Calculated properties

[DFT-r2SCAN] tetragonal Ba3Sr12In (space group P4/mmm): energy above the convex hull = 41 meV per atom, atomisation energy per atom = 1.93 eV per atom, electronic density of states at the Fermi level N(E_F) = 0.35 per eV per atom, Sommerfeld constant without mass enhancement = 13.3 mJ/(mol K²), ρ = 3.03 g/cc
[DFT-r2SCAN] PtAl2 (space group Pnma): energy above the convex hull = 102 meV per atom, atomisation energy per atom = 5.15 eV per atom, electronic density of states at the Fermi level N(E_F) = 0.27 per eV per atom, Sommerfeld constant without mass enhancement = 1.92 mJ/(mol K²), ρ = 8.93 g/cc, ΔH_f (incl. SOC) = -0.854 eV per atom; vs lab value: PtAl2 (Fm-3m): formation enthalpy = -252 kJ/mol (quoted from the de Boer and Pretorius compilations); PtAl2 (Fm-3m): density = 7.963 g/cm³ (X-ray)
[DFT-r2SCAN] SrYIn6 (space group P4/mmm): energy above the convex hull = 56 meV per atom, atomisation energy per atom = 2.99 eV per atom, electronic density of states at the Fermi level N(E_F) = 0.50 per eV per atom, Sommerfeld constant without mass enhancement = 9.44 mJ/(mol K²), ρ = 6.87 g/cc
[PET-OMAD-S (machine-learned potential)] orthorhombic Al2B3N4As (space group Imm2): lowest zone-centre optic mode frequency (negative when imaginary) = 161.8 1/cm, average linear thermal expansion coefficient at 300 K = 3.817 ×10⁻⁶ K⁻¹, mode-averaged Grüneisen parameter at T = 300 K = 0.961, Cp (300 K) = 144.6 J/(mol K), entropy at 298.15 K = 104.0 J/(mol K)
[r2SCAN+rVV10] a-BN (atomic ratio B:N = 70:30, 3.190 g/cc) (remark: a learned potential made the glass; the glass is under strong stress): vibrational entropy at 300 K = 0.606 k_B per atom, E_ZPE = 147 meV per atom
[r2SCAN+rVV10] a-SiAlBaON (26.1 at.% Si, 10.3 at.% Al, 3.2 at.% Ba, 39.9 at.% O and 20.6 at.% N) (remark: a learned potential made the glass): vibrational entropy at 300 K = 1.65 k_B per atom, E_ZPE = 99.8 meV per atom
[PBEsol+DMFT] Pd (space group Fm-3m), -0.75% biaxial strain in the (111) plane: Sommerfeld coefficient γ = 6.642 mJ/(mol K²); vs lab value: unstrained Pd (Fm-3m): Sommerfeld coefficient = 9.42 mJ/(mol K²) (low-temperature calorimetry)
[DFT-r2SCAN] tetragonal YRh5In4 (space group P4/mmm): energy above the convex hull = 67 meV per atom, atomisation energy per atom = 4.67 eV per atom, electronic density of states at the Fermi level N(E_F) = 0.55 per eV per atom, Sommerfeld constant without mass enhancement = 13.0 mJ/(mol K²), ρ = 10.31 g/cc
[DFT-r2SCAN] SrCaPd2P2 (space group P-3m1): energy above the convex hull = 7 meV per atom, atomisation energy per atom = 4.26 eV per atom, electronic density of states at the Fermi level N(E_F) = 0.52 per eV per atom, Sommerfeld constant without mass enhancement = 7.26 mJ/(mol K²), ρ = 5.32 g/cc
[DFT-r2SCAN] rhombohedral LiSr3NbO6 (space group R-3c): heat capacity at 50 K and constant volume = 48 J/(mol K), heat capacity at 100 K and constant volume = 118 J/(mol K), heat capacity at 200 K and constant volume = 195 J/(mol K), heat capacity at 298 K and constant volume = 229 J/(mol K), heat capacity at 600 K and constant volume = 261 J/(mol K), heat capacity at 1000 K and constant volume = 270 J/(mol K)
[harmonic phonons in HSE06 (as a correction to r2SCAN's)] hexagonal YGaO3 (space group P63cm): vibrational contribution to the entropy at T = 298 K at the HSE06 level = 92.0 J/(mol K), lattice heat capacity at 298 K from HSE06 harmonic phonons = 97.0 J/(mol K), first phononic band gap edge ratio ω_top/ω_bottom from HSE06 (1 when there is no gap) = 1.01, maximum HSE06 phonon frequency at Γ (no NAC) = 727 1/cm, HSE06 most negative phonon frequency (0 if no imaginary modes) = 0 1/cm, lowest HSE06 optical phonon frequency at Γ (negative if imaginary) = 103 1/cm
[r2SCAN, harmonic, at constant volume] TiInB (space group P-6m2): C_v (r2SCAN, harmonic, T = 298 K) = 58.8 J/(mol K)
[DFT-r2SCAN] orthorhombic Ca4CuAg3 (space group Pmm2): energy above the convex hull = 13 meV per atom, atomisation energy per atom = 2.85 eV per atom, electronic density of states at the Fermi level N(E_F) = 0.59 per eV per atom, Sommerfeld constant without mass enhancement = 11.20 mJ/(mol K²), ρ = 4.36 g/cc
[PBEsol+DMFT] tetragonal Zr2FeIr2CoGa2 (space group P-4m2): Sommerfeld coefficient γ = 23.488 mJ/(mol K²)
[PBEsol+DMFT] WIrCo2 (space group Cmcm), -0.8% biaxial strain in the (010) plane: Sommerfeld coefficient γ = 13.164 mJ/(mol K²)
[PBEsol+DMFT] tetragonal Ni3Pd (space group I4/mmm): Sommerfeld coefficient γ = 92.36 mJ/(mol K²)
[PBEsol+DMFT] tetragonal BaRuIrGe2 (space group I-4m2), (1 0 0)-oriented surface, 4.3-Å-thick slab: Sommerfeld coefficient γ = 16.765 mJ/(mol K²)
[r2SCAN+U] trigonal NiAmAtO6 (space group P312): energy above the convex hull = 99 meV per atom, electronic density of states at the Fermi level N(E_F) = 0.03 per eV per atom, Sommerfeld constant without mass enhancement = 0.63 mJ/(mol K²), ρ = 8.60 g/cc, ΔH_f (incl. SOC) = -1.416 eV per atom
[DFT-r2SCAN] tetragonal Sr4YMg5 (space group P4/mmm): energy above the convex hull = 41 meV per atom, atomisation energy per atom = 2.03 eV per atom, electronic density of states at the Fermi level N(E_F) = 0.84 per eV per atom, Sommerfeld constant without mass enhancement = 19.9 mJ/(mol K²), ρ = 2.68 g/cc
[r2SCAN, quasi-harmonic to first order, at constant pressure, with the electrons' part, if any] rutile GeO2: constant-pressure heat capacity C_p at 300 K computed with the r2SCAN functional = 51.3 J/(mol K); vs lab value: heat capacity = 50.4 J/(mol K) (rutile, 293 K)
[PET-MAD, harmonic, at constant volume, on a structure that the potential relaxed and DFT didn't] InGe3N5 (space group Pm): lattice specific heat C_v at 298 K (harmonic phonons, ML potential) = 154.8 J/(mol K)
[DFT-r2SCAN] Rh6ZnAs4 (space group P-6m2): energy above the convex hull = 76 meV per atom, atomisation energy per atom = 4.60 eV per atom, electronic density of states at the Fermi level N(E_F) = 0.39 per eV per atom, Sommerfeld constant without mass enhancement = 10.1 mJ/(mol K²), ρ = 9.89 g/cc
[DFT-r2SCAN] cubic MnRh2S4 (space group Fd-3m): heat capacity at 50 K and constant volume = 23.1 J/(mol K), heat capacity at 100 K and constant volume = 72.8 J/(mol K), heat capacity at 200 K and constant volume = 132.3 J/(mol K), heat capacity at 298 K and constant volume = 153.3 J/(mol K), heat capacity at 600 K and constant volume = 168.7 J/(mol K), heat capacity at 1000 K and constant volume = 172.2 J/(mol K)
[PBEsol+DMFT] orthorhombic SrCo5P2 (space group Immm): Sommerfeld coefficient γ = 28.880 mJ/(mol K²)
[r2SCAN+U] orthorhombic CoCO3 (space group Pnma): heat capacity at 50 K and constant volume = 9.5 J/(mol K), heat capacity at 100 K and constant volume = 32.5 J/(mol K), heat capacity at 200 K and constant volume = 61.5 J/(mol K), heat capacity at 298 K and constant volume = 77.0 J/(mol K), heat capacity at 600 K and constant volume = 103.0 J/(mol K), heat capacity at 1000 K and constant volume = 115.0 J/(mol K); vs lab value: CoCO3 (R-3c): heat capacity = 80.1 J/(mol K) (298 K)
[PBEsol+DMFT] tetragonal Ti2FeCoSb2 (space group I-42d), (1 1 0)-oriented surface, 8.3-Å-thick slab: Sommerfeld coefficient γ = 37.050 mJ/(mol K²)
[DFT-PBEsol] tetragonal KLiS (space group P4/nmm): entropy at 298.15 K = 86.82 J/(mol K)
[DFT-r2SCAN] parakeldyshite (Na2ZrSi2O7): heat capacity at 50 K and constant volume = 32 J/(mol K), heat capacity at 100 K and constant volume = 92 J/(mol K), heat capacity at 200 K and constant volume = 168 J/(mol K), heat capacity at 298 K and constant volume = 211 J/(mol K), heat capacity at 600 K and constant volume = 266 J/(mol K), heat capacity at 1000 K and constant volume = 286 J/(mol K)
[DFT-PBEsol] tetragonal InAl2As3 (space group I-4m2): lowest zone-centre optic mode frequency (negative when imaginary) = 60.46 1/cm, average linear thermal expansion coefficient at 300 K = 4.312 ×10⁻⁶ K⁻¹, mode-averaged Grüneisen parameter at T = 300 K = 0.559, Cp (300 K) = 136.50 J/(mol K), entropy at 298.15 K = 189.00 J/(mol K)
[DFT-r2SCAN] Ba4Au3Ge (space group Pmm2): energy above the convex hull = 49 meV per atom, atomisation energy per atom = 3.51 eV per atom, electronic density of states at the Fermi level N(E_F) = 0.60 per eV per atom, Sommerfeld constant without mass enhancement = 11.36 mJ/(mol K²), ρ = 7.48 g/cc, ΔH_f (incl. SOC) = -0.720 eV per atom
[DFT-r2SCAN] tetragonal Ag3Al (space group I4/mmm): energy above the convex hull = 36 meV per atom, atomisation energy per atom = 3.08 eV per atom, electronic density of states at the Fermi level N(E_F) = 0.30 per eV per atom, Sommerfeld constant without mass enhancement = 2.84 mJ/(mol K²), ρ = 8.75 g/cc; vs lab value: Ag3Al (Mn type (cP20), P4332): density = 8.7 g/cm³
[DFT-r2SCAN] VNi15Ge4 (space group P4/mmm): energy above the convex hull = 0.0 meV per atom, atomisation energy per atom = 4.74 eV per atom, electronic density of states at the Fermi level N(E_F) = 0.26 per eV per atom, Sommerfeld constant without mass enhancement = 12.4 mJ/(mol K²), ρ = 9.23 g/cc